Within r²SCAN, tetragonal PtSb2Ti5 (I4/mcm) is found to have a Fermi-level density of states g(E_F) in the presence of SOC of 0.79 per eV per atom.
trigonal Cl6NiSbTl (P312) was studied in HSE, where its maximum absolute local magnetic moment on Ni (atomic-sphere integration) equals 1.70 μ_B.
monoclinic IrPS3Se (C2/m) was studied in TASK, where its calculated band gap equals 1.9 eV.
monoclinic CrLa2O6 (C2/c) was studied in r2SCAN+rVV10, where its modulus of elasticity in shear equals 39 GPa and its elastic modulus equals 106 GPa.
orthorhombic AsK2LiO4 (P2_12_12_1) was studied in GGA-PBEsol, where its incompressibility equals 32 GPa.
Within r²SCAN, monoclinic C4FeLa3 (C2/m) is found to have an elastic stiffness constant C11 of 232 GPa, an elastic stiffness constant C12 of 36.6 GPa, an elastic stiffness constant C13 of 77.2 GPa, an elastic stiffness constant C22 of 135 GPa, an elastic stiffness constant C23 of 61.0 GPa and an elastic stiffness constant C33 of 119 GPa.
tetragonal Mg4SSe2Te (P-4m2) was studied in r2SCAN+rVV10 shifted to the HSE06 gap, where its threshold energy for direct absorption of 1 per micrometer equals 3.53 eV, its calculated offset of the absorption onset above the band gap equals 0.67 eV, its threshold energy for direct absorption of 10 per micrometer equals 4.70 eV, its direct absorption coefficient at 589 nm equals 0.00 per μm and its η_max of an ideal 0.5 μm thick solar cell (direct transitions only) equals 2.2 %.
hexagonal Sb3Sn3Y10 (P-62m) was studied in r²SCAN, where its absorptive part ε_2 of the interband dielectric function averaged from 800 to 2500 nm equals 19.
In experiments on O3PbSr (Pnma), the volume is 14.54 Å³/atom (diffraction). orthorhombic O3PbSr (Imma) was studied in GGA-PBEsol, where its V/N equals 15 Å³ per atom.
monoclinic F8SiZn2 (C2/m) was studied in r²SCAN, where its u_rms(Zn) along a at 298 K equals 0.083 Å, its rms vibrational amplitude of Zn in the b direction at 298 K equals 0.091 Å, its rms vibrational amplitude of zinc in the c direction at 298 K equals 0.103 Å, its u_rms(Si) along a at 298 K equals 0.077 Å, its rms vibrational amplitude of Si in the b direction at 298 K equals 0.074 Å and its rms vibrational amplitude of silicon in the c direction at 298 K equals 0.086 Å.
cubic Cs2H6Si (Fm-3m) was studied in HSE06+BSE, where its lowest direct exciton binding energy equals 0.729 eV and its refractive index n at 589 nm with electron-hole interaction equals 1.894.
rhombohedral CeKNO (R3m) was studied in r²SCAN, where its heat of formation equals -1.9 eV per atom.